{"compound": "MnNa3H6", "space_group": "R-3", "method": "PBEsol+SOC", "maximum site-projected spin moment [μ_B]": 2.091, "maximum absolute m_orb over all atomic sites [μ_B]": 0.030}
{"compound": "MnTlLi2Br6 (100)", "space_group": "P-1", "system": "film thickness 20.8 Å", "method": "HSEsol", "maximum site-projected spin moment [μ_B]": 4.059}
{"compound": "WMnGa2O8 (100)", "space_group": "Cmmm", "system": "film thickness 9.5 Å", "method": "EV93", "maximum site-projected spin moment [μ_B]": 3.594}
{"compound": "CuCoC8N12", "space_group": "Cmmm", "method": "rev-vdW-DF2", "remark": "not the ground state; doubtful", "maximum site-projected spin moment [μ_B]": 0.988}
{"compound": "In2CoSr2O6", "space_group": "C2/m", "method": "HSE06", "maximum site-projected spin moment [μ_B]": 2.712}
{"compound": "NaSr2RuO6", "space_group": "P21/c", "method": "MS-PBEl", "maximum site-projected spin moment [μ_B]": 0.652}
{"compound": "MnBa2TeO6", "space_group": "Fm-3m", "system": "ε_biax = +1.5% in the (001) plane", "measured": "unstrained MnBa2TeO6 (Fm-3m): ordered moment = 4.34 μB (for Mn, 2.1 K, neutron powder diffraction)", "method": "r2SCAN+rVV10", "remark": "not the ground state", "maximum site-projected spin moment [μ_B]": 4.342}
{"compound": "Sn3CoFeSi", "space_group": "C2", "method": "PBEsol", "remark": "doubtful", "maximum site-projected spin moment [μ_B]": 0.801}
{"compound": "FeMnCa4N4", "space_group": "Cm", "method": "r2SCAN+SOC", "remark": "not the ground state", "maximum site-projected spin moment [μ_B]": 2.411, "maximum absolute m_orb over all atomic sites [μ_B]": 0.023}
{"compound": "WCuCa2O6", "space_group": "C2/m", "system": "lattice fixed to that of Sr2CuWO6", "method": "PBEsol", "maximum site-projected spin moment [μ_B]": 0.582}
{"compound": "nickel metavanadate (010)", "space_group": "Amm2", "system": "film thickness 8.0 Å", "method": "PBEsol", "maximum site-projected spin moment [μ_B]": 1.265}
{"compound": "KBiS2", "space_group": "P-3m1", "system": "neutral Bi vacancy, 36-atom cell", "method": "TASK", "maximum site-projected spin moment [μ_B]": 0.116}
{"compound": "CoLaSrH6", "space_group": "F-43m", "method": "HSE06", "maximum site-projected spin moment [μ_B]": 1.430}
{"compound": "K2MnS2", "space_group": "Ibam", "system": "-0.75% uniaxial strain along [100]", "measured": "unstrained K2MnS2 (orthorhombic K2MnS2 type, Ibam): ordered moment = 2.279 μB (single crystal, for Mn, 4 K, single-crystal neutron diffraction)", "method": "LAK", "maximum site-projected spin moment [μ_B]": 4.366}
{"compound": "TiAl2MnO6", "space_group": "R3", "system": "ε_biax = -1% in the (0001) plane", "method": "LC-ωPBE", "remark": "not the ground state", "maximum site-projected spin moment [μ_B]": 4.295}
{"compound": "RhBaAsO6", "space_group": "P312", "system": "lattice fixed to that of BaRhSbO6", "method": "PBEsol", "maximum site-projected spin moment [μ_B]": 0.903}